Calculated properties

Formula; Space group; System; experiment; Theory; Remark; Result
C30H28N2O14Zn3; P-1; -; -; r2SCAN+rVV10; -; "energy above hull 156 meV/atom; cohesive energy 5.03 eV/atom; density 1.82 g/cm³"
Ag₄Se₂S; C2/m; -; -; DFT-r2SCAN; -; "field gradient Vzz (Se) 42.5 ×10²¹ V/m²; field gradient's asymmetry (Se) 0.04; field gradient Vzz (S) -4.67 ×10²¹ V/m²; field gradient's asymmetry (S) 0.19; quadrupole coupling size (S) 7.84 MHz; highest NQR line (S) 3.94 MHz"
VFeF₆; R-3; (0001) plane strained biaxially by -1%; -; MACE-MPA-0 (machine-learned potential); without LO-TO splitting; highest zone-center phonon frequency 512 cm⁻¹
SrAl₂; P6/mmm; -; -; DFT-PBEsol; -; lowest optical phonon at the zone centre (negative if imaginary) 156.4 cm⁻¹
WO₃N₂H₄; P3₂21; -; -; r2SCAN+U+rVV10 shifted to the HSE06 gap; -; "onset of direct absorption at 1 per μm 4.81 eV; calculated onset above band gap 0.15 eV; onset of direct absorption at 10 per μm 4.99 eV; direct absorption at 589 nm 0.00 per μm; efficiency of an ideal solar cell 0.5 μm thick by direct absorption 0.0 %"
LaTaO4; C2/c; -; -; DFT-r2SCAN; -; "strongest infrared line 542 cm-1; strongest infrared line's intensity 1404 km/mol; total infrared intensity 6318 km/mol; highest polar longitudinal frequency 820 cm-1"
CaMnO2; Pmmn; 4 + 4 superlattice; -; DFT-PBEsol; not the ground state; net magnetic moment 1.2 μB per atom
Pd2Ag2Al; I4/mmm; -; -; DFT-PBEsol; -; volume 15 Å³ per atom
BaSbAs; P2₁/m; +1% uniaxial strain parallel to [001]; -; DFT-PBEsol; doubtful; density of states within about 0.2 eV of the Fermi level 0.320 states/eV per atom
BaZnMnSe₃; Cmcm; -; -; r2SCAN+rVV10; -; "electron density of states mass 0.68 m_e; effective density of conduction states at 300 K 1.4e+19 per cm³; distance to the next conduction band of its spin 0.25 eV; hole mass 1.0 m_e; hole density of states mass 1.6 m_e; effective density of valence states at 300 K 5.2e+19 per cm³"
La₂PdPt₃In₂; P3m1; -; -; DFT-r2SCAN; -; calculated band gap 0.0 eV
Ba₄ZrN₄; P-1; free holes; -; r2SCAN+SOC; The undoped crystal's own electrons and holes change the coefficient by 10 μV/K or more up to 10¹⁸ per cm³ at 900 K, and the second set's often at heavier doping and lower temperature too. Those values hang on the gap, and on giving electrons and holes the same relaxation time. r2SCAN usually makes a gap too narrow; "Seebeck coefficient at 300 K (doping 1e+18 per cm³) 548 μV/K; Seebeck coefficient at 300 K (doping 1e+19 per cm³) 351 μV/K; Seebeck coefficient at 300 K (doping 1e+20 per cm³) 171 μV/K; Seebeck coefficient at 300 K (doping 1e+21 per cm³) 60 μV/K"
Y₂NiAu; P2₁/m; -; -; DFT-r2SCAN; -; "unscreened plasma energy of free electrons 3.99 eV; least unscreened plasma energy over polarisations 2.99 eV; lowest plasmon 12.33 eV; plasmonic quality −ε1/ε2 at 633 nm 0.26; sunlight absorbed by an opaque piece 38 %; daylight through a 10 nm film 28 %"
Ti₃Nb₂Co₂; C2/m; -; -; DFT-r2SCAN; -; "quadrupole coupling size (Co) 42.2 MHz; highest NQR line (Co) 8.25 MHz"
ordered Sn₀.₅Ge₀.₅S; Pmc2₁; T/K = 300; -; r2SCAN+rVV10; -; "lattice thermal conductivity 2.5 W/(m K); isotopically pure lattice thermal conductivity 2.6 W/(m K); lattice thermal conductivity in 100 nm grains 2.0 W/(m K); lattice thermal diffusivity 1.5 mm²/s; isochoric heat capacity 1.72 MJ/(m³ K); heat capacity weighted anharmonic linewidth percent of frequency 2.1"
Sc2BC2; I4/mmm; -; -; DFT-r2SCAN; -; "resistivity at 300 K of a square wire 8 nm wide in r2SCAN, with any correction for spin-orbit coupling 18.4 μΩ cm; Drude lifetime of the electrons at 300 K 16.4 fs; phonon-limited resistivity at 77 K by Ziman's formula in r2SCAN, with any correction for spin-orbit coupling 0.90 μΩ cm; plasma energy in r2SCAN 3.86 eV; rise of the phonon-limited resistivity with temperature at 300 K in r2SCAN, with any correction for spin-orbit coupling 0.493 % per K; ratio of the highest to the lowest resistivity by direction in r2SCAN, with any correction for spin-orbit coupling 2.51"
LaPtAl2; Cmcm; -; -; DFT-r2SCAN; -; "unscreened plasma energy of free electrons 3.74 eV; least unscreened plasma energy over polarisations 3.27 eV; lowest plasmon 13.95 eV; plasmonic quality −ε1/ε2 at 633 nm 0.11; sunlight absorbed by an opaque piece 44 %; daylight through a 10 nm film 25 %"
CuNiCr₄Se₈ (100); F-43m; top layer Cu, then Cr₂Se₄; -; DFT-r2SCAN; -; work function 5.3 eV
C₁₀H₈Br₂Fe; P2₁; at p = 1 GPa; C10H8Br2Fe (P21) at ambient pressure: volume 11.53 Å³/atom (100 K, diffraction); HSE06+D3(BJ); -; volume 11 Å³ per atom
CoAg₂Ni₆Cu₆; Fmm2; at p = 4 GPa; -; OFR2; -; calculated band gap 0.0 eV
AlGeTe; R-3m; -; -; rev-vdW-DF2; -; mean electron effective mass 0.05 electron masses
HfZrW4; F-43m; -; -; DFT-r2SCAN; -; formation energy -0.2 eV per atom
SrPdAs; P6₃/mmc; -; -; DFT-r2SCAN; -; "field gradient Vzz (Sr) -2.01 ×10²¹ V/m²; field gradient's asymmetry (Sr) 0.00; quadrupole coupling size (Sr) 14.8 MHz; highest NQR line (Sr) 2.47 MHz; field gradient Vzz (As) -11.9 ×10²¹ V/m²; field gradient's asymmetry (As) 0.00"
CrB-type ZrAl; Cmcm; -; -; DFT-PBEsol; -; density of states within about 0.2 eV of the Fermi level 0.757 states/eV per atom